DFT results

We ran r²SCAN+rVV10 on Sr8P2N3 (No. 12) and found that its electron count per formula unit in the interstitial region is 0.29.

We ran r2SCAN meta-GGA on NiPdGe (No. 129) and found that its magnitude of the Ge quadrupole coupling constant is 17.4 MHz and its max. NQR freq. (Ge) is 2.90 MHz.

When InGaAs2 (Pmc21) is calculated with DFT (PBEsol) (remark: without LO-TO splitting), the highest Γ-point phonon frequency is 253 cm⁻¹.

We ran r2SCAN meta-GGA on Sr2Pd3Ga4Al (P-4m2) and found that its elastic tensor component C11 is 111 GPa, its elastic tensor component C12 is 48.3 GPa, its elastic tensor component C13 is 76.1 GPa, its elastic tensor component C33 is 107 GPa, its elastic tensor component C44 is 30.7 GPa and its elastic tensor component C66 is 17.6 GPa.

When GeSc2Se2Te2 (R-3m) is calculated with SevenNet-l3i5 (machine-learned potential), the Voigt–Reuss–Hill shear modulus is 6.96 GPa, the modulus of elasticity (Hill average) is 17.83 GPa, the elastic tensor component C11 is 44.45 GPa, the elastic tensor component C12 is 18.93 GPa, the elastic tensor component C13 is 3.99 GPa and the elastic tensor component C33 is 11.43 GPa.

When a Ga vacancy in Ga7BN8 (No. 8) (site 4b at 0.34 0.24 0.17, in the growth that favours it most) is calculated with r²SCAN with HSE06 band edges (remark: further charges may be stable), the formation energy with the Fermi level at midgap is 5.92 eV.

We ran r²SCAN+rVV10 on the (102) surface of HgBeSe2 (I-42d) and found that its surface energy per unit area is 0.46 J m⁻².

When Sr2LaFe2O7 (No. 139) is calculated with r²SCAN+U, the formation energy is -2.65 eV per atom.

When a S-for-N substitution in MgCN2 (No. 194) is calculated with r²SCAN with HSE06 band edges, the trap level E_t − E_v (0/+1) is 2.70 eV, the trap depth E_c − E_t (0/+1) is 2.27 eV, the trap level E_t − E_v (-1/0) is 2.99 eV, the trap depth E_c − E_t (-1/0) is 1.98 eV, the trap level E_t − E_v (-2/-1) is 4.25 eV and the trap depth E_c − E_t (-2/-1) is 0.72 eV.

We ran r²SCAN+rVV10 on Y6PtTe5 (C2/m) (remark: metallic, and in good metals electrons carry most of the heat) and found that its ratio of bulk to shear moduli (K/G) is 1.51, its longitudinal sound velocity is 3.92 km/s, its speed of sound (transverse waves) is 2.33 km/s, its average sound speed v_avg is 2.58 km/s, its T_D is 250 K and its minimum lattice thermal conductivity κ_min is 0.51 W/m·K.

We ran r2SCAN meta-GGA on pyrochlore Eu2Ir2O7 and found that its Re ε_r at 633 nm wavelength is 2.0 and its imaginary part of the dielectric function at 633 nm is 0.15.

When the Mg3BiSb(10-11) surface (No. 156) is calculated with r²SCAN+rVV10, the surface energy per unit area is 0.50 J m⁻².

When SrCoPuO5 (C2/c) is calculated with r²SCAN+U, the convex hull distance ΔE_hull is 135 meV/atom and the density is 6.42 g/cc.

When rhodochrosite (MnCO3) (No. 167) (at 600 K) is calculated with r²SCAN+U, the κ_L,a is 3.4 W/m·K, the κ_ph ∥ b is 3.4 W/m·K and the κ_lat (c axis) is 3.2 W/m·K.

When conduction-band electrons in chalcopyrite ZnSnN2 is calculated with r²SCAN+SOC (remark: The undoped crystal's own electrons and holes change the coefficient by 10 μV/K or more up to 10¹⁸ per cm³ at 600 K and up to 10¹⁸ at 900 K, and the second set's often at heavier doping and lower temperature too. Those values hang on the gap, and on giving electrons and holes the same relaxation time. r2SCAN usually makes a gap too narrow. HSE06 gives these bands a gap of 1.18 eV), the thermopower S with 1e+18 carriers/cm³ at 900 K is -152 uV/K and the thermopower S with 1e+19 carriers/cm³ at 900 K is -137 uV/K.

We ran r²SCAN+rVV10 on Y4BiAs2Se (P2/m) and found that its Re ε_r at 633 nm wavelength is 8.5 and its imaginary part of the dielectric function at 633 nm is 6.8.

We ran r2SCAN meta-GGA on 2H-MoSe2 (P63/mmc) and found that its isotropic modulus of rigidity is 25.3 GPa, its isotropic Young's modulus is 61.2 GPa, its Poisson's ratio of a randomly oriented polycrystal is 0.212, its elastic tensor component C11 is 172 GPa, its elastic tensor component C12 is 42.8 GPa and its elastic tensor component C13 is 5.2 GPa. As measured, it has a C11 of 191 GPa (single crystal, micro-Brillouin light scattering) and a C12 of 49 GPa (single crystal, micro-Brillouin light scattering).

We ran HSE06 hybrid DFT on HfV3O6 (No. 148) (-2.4% biaxial strain in the (0001) plane, other dimensions held) and found that its average nearest-neighbour interatomic distance is 1.876 Å, its shortest bond length from V to its first coordination sphere is 1.838 Å and its longest V–X distance (X = first-shell neighbor) is 2.175 Å.

When a Cu-for-Mg substitution in SrMg2F6 (No. 162) (1 in 6) is calculated with LDA+U, the M_tot per cell is 1 μ_B and the max. atomic spin moment m_s is 0.824 μ_B.

When Cs2LiScBi2 (No. 72) is calculated with r²SCAN+rVV10, the volume per atom is 38.2 Å³ per atom.

When H at an interstitial site in Li2Mg2P3O9N (No. 198) is calculated with r²SCAN with HSE06 band edges, the trap level E_t − E_v (-1/+1) is 4.23 eV and the trap depth E_c − E_t (-1/+1) is 3.23 eV.

We ran r2SCAN meta-GGA on PbZrO3 (R-3c) and found that its formation energy is -2.69 eV per atom.

We ran r2SCAN meta-GGA on Sr2Y2Si2O (I4/mmm) and found that its average Bader volume of Sr is 21.8 Å³, its average Bader volume of Y is 15.6 Å³, its average Bader volume of Si is 44.1 Å³ and its average Bader volume of O is 14.2 Å³.

When YAgS2 (No. 10) is calculated with r2SCAN meta-GGA, the elastic tensor component C11 is 95.7 GPa, the elastic tensor component C12 is 50.1 GPa, the elastic tensor component C13 is 33.4 GPa, the elastic tensor component C22 is 121 GPa, the elastic tensor component C23 is 38.8 GPa and the elastic tensor component C33 is 98.0 GPa.

When Rb2PbCd2Se4 (No. 12) is calculated with r²SCAN+rVV10, the valence-band separation E_v1 − E_v2 is 0.78 eV.

We ran r2SCAN meta-GGA on La2Pt4SnSb3 (No. 115) and found that its average Bader volume of La is 22.9 Å³, its average Bader volume of Pt is 24.5 Å³, its average Bader volume of Sn is 20.2 Å³ and its average Bader volume of Sb is 21.6 Å³.

When Zn2SbFe3O8 (R-3m) is calculated with DFT (PBEsol), the wavenumber of the lowest-lying optical phonon at the Brillouin zone centre (negative if imaginary) is 114.5 cm⁻¹.

We ran r²SCAN+rVV10 on C11H12Cl2N2OS (No. 2) and found that its convex hull distance ΔE_hull is 251 meV/atom, its cohesive energy of the solid is 4.69 eV per atom and its density is 1.56 g/cc.

When Pd2TiSb (No. 123) is calculated with r2SCAN meta-GGA, the optical absorption per unit volume of a small spherical particle in water between 400 and 700 nm is 11 μm²/μm³ and the optical absorption per unit volume of a small spherical particle in water between 700 and 1350 nm is 6.3 μm²/μm³.

We ran r2SCAN meta-GGA on Nb2FeB2 (Cmmm) and found that its Drude plasma frequency is 3.28 eV, its rms electron group velocity at E_F is 3.80 ×10⁵ m/s, its product of resistivity and mean free path is 20.4 ×10⁻¹⁶ Ω m², its minimum plasma energy ħω_p is 2.94 eV, its maximum plasma energy ħω_p is 3.49 eV and its figure of merit ρλ along the optimal transport axis is 17.2 ×10⁻¹⁶ Ω m².

We ran r2SCAN meta-GGA on SrYCuSe2S (No. 63) and found that its first moment of the normalized strontium partial phonon density of states is 100 cm⁻¹, its first moment of the normalized yttrium partial phonon density of states is 147 cm⁻¹, its first moment of the normalized copper partial phonon density of states is 112 cm⁻¹, its first moment of the normalized selenium partial phonon density of states is 139 cm⁻¹ and its first moment of the normalized sulfur partial phonon density of states is 239 cm⁻¹.

When CsAgPSe3 (No. 14) (at 300 K) is calculated with r²SCAN+rVV10, the κ_L,a is 0.50 W/m·K, the κ_ph ∥ b is 0.35 W/m·K and the κ_lat (c axis) is 0.39 W/m·K.